First-principles data

monoclinic cesium copper nickel chloride (CsCuNiCl6) (C2, no. 5)
functional: r2SCAN+U+rVV10 shifted to the HSE06 gap
calculated absorption onset energy minus bandgap: 0.14 eV
threshold energy for direct absorption of 10 per micrometer: 1.27 eV
ideal solar conversion efficiency of a 0.5 micron thick PV cell without phonon-assisted absorption: 27.1 %

trigonal WV2S2Se4 (P3m1, no. 156), spin-paired calculation
functional: rev-vdW-DF2
calculated bandgap: 0.0 eV

hexagonal titanium arsenide (TiAs) (P-6m2, no. 187), (0001) in-plane biaxial strain of -2%
functional: DFT (r2SCAN)
DOS within ~0.2 eV of EF: 0.308 states/eV per atom
mean magnitude of the group velocity on the Fermi surface: 3.839 10⁵ m/s
spin polarisation near the Fermi level: 11.32 %
maximum site-projected spin moment: 0.672 Bohr magnetons
E_strain: 8.251 meV per atom
average in-plane stress (tensile positive): -3.922 GPa

Ba2Sn3O8 (C2/m)
functional: r2SCAN shifted to the HSE06 gap
threshold energy for direct absorption of 1 per micrometer: 4.46 eV
calculated absorption onset energy minus bandgap: 0.60 eV
threshold energy for direct absorption of 10 per micrometer: 5.29 eV
direct contribution to the absorption coefficient at 589 nm: 0.00 per μm
ideal solar conversion efficiency of a 0.5 micron thick PV cell without phonon-assisted absorption: 0.0 %

scheelite-type SrZnF4(001)/tetragonal Ca2ZnN2(001) interface
functional: r2SCAN+rVV10
work of separation: 1.02 J/m2
minimum interfacial distance: 1.93 angstrom
interface dipole potential: 0.825 eV

monoclinic Ga2Ge2O7 (C2/m, no. 12)
functional: DFT (r2SCAN)
compression modulus: 175 GPa

La4GeP2 (Cmcm), (010) surface, 13.7 Å film
functional: DFT (PBEsol)
DOS within ~0.2 eV of EF: 0.720 states/eV per atom

TaAlF6 (Fm-3m)
functional: DFT (PBEsol)
hole eff. mass (directional harmonic avg.): 0.942 mₑ
elastic stiffness constant C11: 27.28 GPa
elastic stiffness constant C12: 11.77 GPa
elastic stiffness constant C44: -0.10 GPa

monoclinic magnesium scandium niobium nitride (Mg2ScNb3N6) (C2/m, no. 12)
functional: DFT (r2SCAN)
mean Bader basin volume V_Bader of Mg: 4.6 Å^3
mean Bader basin volume V_Bader of Sc: 8.5 Å^3
mean Bader basin volume V_Bader of Nb: 10.7 Å^3
mean Bader basin volume V_Bader of N: 12.9 Å^3

monoclinic thallium gold bromide (Tl2AuBr5) (C2/m, no. 12)
functional: r2SCAN+rVV10
conduction-band density-of-states effective mass: 1.1 mₑ
CB effective density of states at 300 K: 3e+19 cm^-3
energy offset of the second conduction band from the first: 2.89 eV
mh: 1.5 mₑ
valence band DOS mass: 3.1 mₑ
effective valence band density of states (300 K): 1.4e+20 cm^-3

monoclinic bismuth titanium oxide (Bi2Ti2O7) (C2/m, no. 12)
functional: hybrid DFT (HSE06)
calculated min. direct gap: 3.86 eV
calculated band gap including spin-orbit coupling: 3.44 eV
calculated minimum vertical band gap in the presence of SOC: 3.44 eV
lab value: Bi2Ti2O7 (Fd-3m): band gap 3.0 eV; Bi2Ti2O7 (pyrochlore, Fd-3m): band gap 2.8 eV (approximate)

hexagonal PtCu15 intermetallic (P-6m2, no. 187)
functional: SevenNet-l3i5 (machine-learned potential)
compression modulus: 158 GPa

NaInSi2O6 clinopyroxene
functional: r2SCAN+rVV10
volume: 12 Å³ per atom
lab value: volume 11.59 Å³/atom (diffraction)

hexagonal yttrium ruthenium silicide (YRu3Si2) (P6/mmm, no. 191)
functional: DFT (r2SCAN)
G: 89.3 GPa
Young's modulus: 232 GPa
Poisson's ratio ν: 0.30
ρ: 7.77 g/cm³
modulus of hydrostatic compression: 194 GPa
A^U: 0.17

monoclinic CdHfSi2O7 (C2, no. 5)
functional: LAK
E_form: -3.1 eV/atom

tetragonal Zn2InAl2 intermetallic (I4/mmm, no. 139)
functional: DFT (r2SCAN)
compression modulus: 68 GPa

monoclinic Au2HgSiSSe3 (Cm, no. 8)
functional: hybrid DFT (HSE06)
E_form: -0.2 eV/atom

monoclinic PtN2S2 (C2/m, no. 12), negative charge carriers (e⁻)
functional: HSE06+SOC
peak relaxation-time-normalized power factor at 300 K: 76 ×10¹⁰ W/(m K² s)
peak relaxation-time-normalized power factor at 600 K: 120 ×10¹⁰ W/(m K² s)
peak relaxation-time-normalized power factor at 900 K: 140 ×10¹⁰ W/(m K² s)

orthorhombic manganese tin vanadium selenide (MnSnVSe3) (Cmcm, no. 63)
functional: hybrid DFT (HSE06)
calculated bandgap: 0.0 eV

tetragonal YCu8Ga4 intermetallic (I4/mmm, no. 139)
functional: DFT (r2SCAN)
optical reflectivity R at 450 nm: 52 %
optical reflectivity R at 550 nm: 61 %
optical reflectivity R at 633 nm: 67 %
optical reflectivity R at 650 nm: 69 %

GaAlBP3 (Cm)
functional: DFT (r2SCAN)
longitudinal acoustic velocity (polycrystalline average): 7.953 km/s
polycrystalline transverse sound velocity: 4.766 km/s
θD from elastic constants: 608.5 K

tetragonal Ti2CrFeIr2Al2 (P-4m2, no. 115)
functional: DFT (r2SCAN)
largest sphere-integrated spin magnetisation: 2.84 Bohr magnetons

rhombohedral SrZn3(CO3)4 (R32, no. 155)
functional: DFT (r2SCAN)
slope of Eg versus pressure: 28.7 meV/GPa
calculated V(dE_g/dV): -3.18 eV
calculated V(∂Eg^dir/∂V): -3.28 eV
modulus of hydrostatic compression: 111 GPa

orthorhombic hafnium niobium phosphide (HfNbP) (Pnma, no. 62)
functional: DFT (r2SCAN)
resistivity × MFP, worst axis: 23.8 ×10⁻¹⁶ Ω m²